Simulation summary

tetragonal NaLi2Al3Sb2Te2Br2 (P-4m2) / a fit to the RPA's screening (on r2SCAN's bands) / inverse range of the screening: 1.09 Å⁻¹
Ag6ZnSn (P-1) / DFT-r2SCAN / unscreened plasma energy of free electrons: 6.04 eV / least unscreened plasma energy over polarisations: 5.77 eV / lowest plasmon: 7.39 eV / plasmonic quality −ε1/ε2 at 633 nm: 1.3 / sunlight absorbed by an opaque piece: 23 % / daylight through a 10 nm film: 29 %
tetragonal MgNbGe (P4/nmm) / DFT-r2SCAN / field gradient Vzz (Mg): -1.77 ×10²¹ V/m² / field gradient's asymmetry (Mg): 0.00 / quadrupole coupling size (Mg): 8.50 MHz / highest NQR line (Mg): 2.55 MHz / field gradient Vzz (Nb): 2.98 ×10²¹ V/m² / field gradient's asymmetry (Nb): 0.00
tetragonal CuInSiTe4 (I-4) / DFT-HSE06 / computed band gap: 1.9 eV
Ba2AgCuS4 (P4/mmm) / DFT-r2SCAN / lowest optical phonon at the zone centre (negative if imaginary): 57.21 cm⁻¹
triclinic CuC2NH2Br (P-1) / rev-vdW-DF2 / volume: 14 Å³/atom [observed: volume 13.89 Å³/atom (120 K, diffraction)]
rhombohedral In2(CN2)3 (R-3c), substitutional Cr on the In site / r2SCAN with HSE06 band edges (remark: further charges may be stable) / emission width at 300 K (electron capture at charge +1): 0.52 eV
monoclinic La6RuPt2 (P21/c) / DFT-r2SCAN / volume: 31 Å³/atom
V2AlC(0001)/KPrTe2(10-14) junction / r2SCAN+rVV10 / shortest distance across: 2.68 Å / interface dipole: 1.76 eV
rhombohedral ScAl2CNO (R-3m) / DFT-PBEsol / shear modulus (Hill average): 125.6 GPa / Young's modulus (Hill average): 307.7 GPa / elastic constant C11: 376.6 GPa / elastic constant C12: 105.9 GPa / elastic constant C13: 107.6 GPa
Ce2PH2I (P-3m1) / DFT-HSE06 / computed band gap: 1.7 eV
rhombohedral Hf2SnN (R-3m) / PET-MAD-S 1.6 (machine-learned potential) / elastic constant C44: 57.18 GPa / Poisson's ratio (Hill average): 0.290 / longitudinal speed of sound in a polycrystal: 4.281 km/s / transverse speed of sound in a polycrystal: 2.328 km/s / elastic Debye temperature: 301.5 K
monoclinic CaPtGaSn (C2/m) / DFT-r2SCAN / quadrupole coupling size (Ga): 20.7 MHz / highest NQR line (Ga): 10.7 MHz / field gradient Vzz (Sn): 13.1 ×10²¹ V/m² / field gradient's asymmetry (Sn): 0.05
Al3BN2As2 (P3m1), on the lattice of Al3BN2P2 / MACE-MPA-0 (machine-learned potential) / lowest optical phonon at the zone centre (negative if imaginary): 69.08 cm⁻¹
cubic AgSbO3 (Fd-3m) / DFT-r2SCAN / shear modulus: 74.5 GPa / Young's modulus: 192 GPa / Poisson ratio: 0.29 / density: 6.78 g/cm³ / hydrostatic bulk modulus: 149 GPa / universal anisotropy index: 0.09
ThCu2Sn2 (P4/nmm) / r2SCAN+rVV10 / computed band gap: 0.0 eV
trigonal Pr3Al4Si6 (P-3m1) / DFT-r2SCAN / wavelength (dip in reflectance): 530 nm / reflectance (dip in reflectance): 46 %
hexagonal Sr2In (P-62m) / DFT-r2SCAN / magnetic moment: 0.2 μB/atom
ringwoodite (Mg2SiO4), O-site vacancy / DFT-HSE06 / transition level above valence band (+2/+1): 3.10 eV / transition level below conduction band (+2/+1): 3.88 eV / transition level above valence band (+1/0): 3.46 eV / transition level below conduction band (+1/0): 3.52 eV / transition level above valence band (0/-1): 6.76 eV / transition level below conduction band (0/-1): 0.22 eV
tetragonal Hf4Rh3Cu (I4/mmm) / DFT-r2SCAN / reflectance (450 nm): 30 % / reflectance (550 nm): 46 % / reflectance (633 nm): 56 % / reflectance (650 nm): 58 %
orthorhombic Ti2Co (Cmcm) / DFT-r2SCAN / volume: 14 Å³/atom [observed: Ti2Co (Fd-3m): volume 12.70 Å³/atom (diffraction)]
monoclinic TiBO3 (C2/c) / r2SCAN+U / mean Bader basin volume (Ti): 8.2 Å³ / mean Bader basin volume (B): 1.5 Å³ / mean Bader basin volume (O): 12.6 Å³
tetragonal ordered Mg0.5Hg0.5Te (P-4m2) / AFQMC / cohesive energy: 2.359 eV/atom
glassy Hf16.67Si16.67O66.67, interstitial C atom, mean across sites / DFT-HSE06 (remark: this method failed its lab check; a learned potential made the glass) / transition level above valence band (+2/-1): 3.48 eV / transition level below conduction band (+2/-1): 2.46 eV / transition level above valence band (0/-3): 4.28 eV / transition level below conduction band (0/-3): 1.66 eV